Simulation summary

| formula | space group | system | functional | remark | result | experiment |
|---|---|---|---|---|---|---|
| BaSnF6 | R-3, No. 148 | point defect K_Ba | r2SCAN with HSE06 band edges | further charges may be stable | transition level above valence band (0/-1) 2.26 eV; transition level below conduction band (0/-1) 5.59 eV | - |
| ScZr3Pd4 | I4/mmm, No. 139 | - | r2SCAN | - | shear modulus 28.3 GPa; Young's modulus 79.3 GPa; Poisson ratio 0.40; density 8.38 g/cm³; hydrostatic bulk modulus 137 GPa; universal anisotropy index 0.60 | - |
| NiSnGe | F-43m, No. 216 | - | HSE06 | - | calculated band gap 0.00 eV | - |
| Si5Ge6C | Pm, No. 6 | at a pressure of 1.5 GPa | PBEsol | - | volume 19.2 Å³ per atom | - |
| Pt6ZnGa | Cmmm | - | PET-OMat-S (machine-learned potential) | - | elastic Debye temperature 157.7 K | - |
| Sr3Rh7Cu2 | R-3m, No. 166 | at a pressure of 2.5 GPa | mBEEF | - | calculated band gap 0.00 eV | - |
| Ca3N2 | C2/m, No. 12 | - | r2SCAN | - | magnetic moment 0.00 μB per atom | - |
| ordered MgSn0.5Ge0.5N2 | Pmn21, No. 31 | point defect Sb_Ge, in equilibrium with the competing phases the host would decompose into | r2SCAN with HSE06 band edges | - | formation energy with Fermi level at valence band top (charge +1) -1.19 eV; formation energy with Fermi level at valence band top (charge 0) 1.51 eV | - |
| Tl3IClF | P21/m, No. 11 | - | r2SCAN+rVV10 | - | volume 29.9 Å³ per atom | - |
| Co(PF6)2 | P-1, No. 2 | - | r2SCAN+U+rVV10 and HSE06 | - | strongest infrared line 865 cm-1; strongest infrared line's intensity 965 km/mol; total infrared intensity 5219 km/mol; highest polar longitudinal frequency 982 cm-1 | - |
| (210) orthorhombic La2TiO5 surface | - | - | r2SCAN | - | surface ionization energy 6.10 eV | - |
| ordered Cd0.875Zn0.125Te | F-43m, No. 216 | point defect Cu_Zn | the study of a defect (r2SCAN+rVV10, against HSE06's band edges) | - | defect's formation energy in mid-gap, under the growth that favours it 0.16 eV; defect's formation energy in mid-gap on its cheapest site, under the growth that favours it 0.16 eV | - |
| Mg2Sc2Pt4B | I4/mmm, No. 139 | - | PET-OMat-S (machine-learned potential) | - | volume 16.5 Å³ per atom | - |
| Ca4MgNi3Si8O24 | C2, No. 5 | - | r2SCAN+U | - | magnetic moment 0.00 μB per atom | - |
| Sr5SnS6 | C2/m | - | r2SCAN+rVV10 | - | nearest neighbours (Sn–S) 2.98 Å; nearest neighbours (Sr–S) 2.98 Å | - |
| ordered Zr0.5Ti0.5O2 | P21, No. 4 | - | PBEsol | - | calculated band gap 2.68 eV | Zr0.5Ti0.5O2 (alloy, Pbcn): band gap = 3.65 eV (diffuse reflectance at room temperature) |
| dolomite-type BaTi(BO3)2 | - | - | r2SCAN | - | isochoric specific heat at 298 K 0.532 J/(g K) | - |
| BaO | P63/mmc, No. 194 | - | r2SCAN+rVV10 | - | field gradient Vzz (Ba) -1.07 ×10²¹ V/m²; field gradient's asymmetry (Ba) 0.00; quadrupole coupling size (Ba) 6.08 MHz; highest NQR line (Ba) 3.04 MHz; field gradient Vzz (O) -0.36 ×10²¹ V/m²; field gradient's asymmetry (O) 0.00 | - |
| ordered In0.5Al0.5N | I-42d, No. 122 | point defect Mg_In | r2SCAN with HSE06 band edges | further charges may be stable | unpaired electrons (charge 0) 1; unpaired electrons (charge -1) 0.00 | - |
| Hf2MnPd | P4/mmm, No. 123 | - | r2SCAN | - | quadrupole coupling size (Mn) 18.6 MHz; highest NQR line (Mn) 5.58 MHz; field gradient Vzz (Pd) -7.06 ×10²¹ V/m²; field gradient's asymmetry (Pd) 0.00; quadrupole coupling size (Pd) 113 MHz; highest NQR line (Pd) 33.8 MHz | - |
| Cu3POSe3 | Cm | - | r2SCAN | - | density 5.22 g/cm³; energy above competing phases 122 meV/atom; cohesive energy 3.60 eV/atom | - |
| Rh5Ir4 | I4/mmm | - | r2SCAN | - | absorption of a small sphere in water (400 to 700 nm) 6.4 μm²/μm³; absorption of a small sphere in water (700 to 1350 nm) 1.6 μm²/μm³ | - |
| K4ZnAs2 | R-3m, No. 166 | point defect Li_Zn, at the defect's most favorable μ limit | r2SCAN+rVV10 with HSE06 band edges | further charges may be stable | formation energy with Fermi level at valence band top (charge 0) 0.58 eV; formation energy with Fermi level at valence band top (charge -1) 1.59 eV | - |
| Sr2Zn15Ga2 | R-3m, No. 166 | - | r2SCAN | - | bulk modulus 73 GPa | - |
| SrMoO3 | C2/m | - | r2SCAN+U | - | electrons per atom (filled shells, Mo 4d) 3.8; band centre from the valence band top (filled shells, Mo 4d) -4.26 eV; electrons per atom (filled shells, O 2p) 5.1; band centre from the valence band top (filled shells, O 2p) -4.24 eV | - |
| CaZnO2 | P4/mmm, No. 123 | - | MACE-MPA-0 (machine-learned potential) | - | bulk modulus 115 GPa | - |
| ordered Cd0.25Zn0.75S | P3m1, No. 156 | - | r2SCAN | - | magnetic moment 0.00 μB per atom | - |
| Ti2RhPd | P4/mmm | - | r2SCAN | - | wavelength (dip in reflectance) 480 nm; reflectance (dip in reflectance) 48 % | - |
| Mg2ZnO3 | Cmc21, No. 36 | point defect N_O, on the 4a site, fractional coordinates 0, 0.33, 0.89 | r2SCAN with HSE06 band edges | - | emission width at 300 K (hole capture at charge -1) 0.56 eV | - |
| CaAl2O4 | P21/m, No. 11 | Al 2p3/2 photoelectron line | HSE06 | - | binding energy from the valence band top 70.92 eV | - |
| BiGaTe | Cm, No. 8 | - | r2SCAN shifted to the HSE06 gap+SOC | - | refractive index at 589 nm (along b) 3.72; refractive index at 589 nm (at 29° from c) 3.77; refractive index at 589 nm (at 55° from a) 3.86 | - |
| N-terminated diamond (111) contacted by CoSn2 | - | - | r2SCAN | - | interface energy 3.49 J/m² | - |